Rb₂CdU₃S₈ [R3m] was studied in r2SCAN+rVV10, where its atomic volume equals 32.0 Å³ per atom.
Within r2SCAN, NdEuMn₄Ge₄ [P4/mmm] is found to have an atomic volume of 19.1 Å³ per atom.
Within rev-vdW-DF2, WMoS₄ [Cmm2] is found to have an atomic volume of 18.2 Å³ per atom.
SrLaAgIn [F4̄3m] was studied in PBEsol, where its atomic volume equals 29.1 Å³ per atom.
Within r2SCAN, Ba₂In₁₅Sn₂ [R3̄m] is found to have an atomic volume of 28.8 Å³ per atom.
Ti₅CuGa₃ [P6₃/mcm] was studied in r2SCAN, where its atomic volume equals 15.6 Å³ per atom.
C₉H₁₁ClN₂O [P1̄] (pressurized to 2 GPa) was studied in r2SCAN+D3(BJ), where its atomic volume equals 8.7 Å³ per atom. In experiments on C9H11ClN2O (P-1) at ambient pressure, the volume is 10.41 Å³/atom (293 K, diffraction).
Within PBEsol, Al3BAs4 [Amm2] is found to have an atomic volume of 20.4 Å³ per atom.
Within r2SCAN+rVV10, Y₃Ga₂Te₂ [P6̄m2] is found to have an atomic volume of 25.7 Å³ per atom.
Within rev-vdW-DF2, W₂TiMoS₈ [P3m1] is found to have an atomic volume of 18.2 Å³ per atom.
Ca₂Rh₂Zn₃ [C2/m] was studied in r2SCAN, where its atomic volume equals 19.1 Å³ per atom.
FrCu₃S₂ [P3̄m1] was studied in PET-MAD-S 1.6+D3(BJ) (machine-learned potential) (remark: doubtful: it relaxed to a cell whose proportions differ from the given one's by over 8%), where its atomic volume equals 27.2 Å³ per atom.
Within PBEsol, bcc Sn [Im-3m] is found to have an atomic volume of 26.1 Å³ per atom. Experiment gives Sn (I41/amd) a volume of 27.06 Å³/atom (298 K, diffraction).
Within r2SCAN, ScGaAlN₃ [Imm2] (under uniaxial strain of +0.75% in the [010] direction) is found to have an atomic volume of 9.8 Å³ per atom.
Ca₈AgPd₃ [P422] was studied in r2SCAN, where its atomic volume equals 28.4 Å³ per atom.
Within r2SCAN, Pd₂PtB [Pmmn] is found to have an atomic volume of 13.3 Å³ per atom.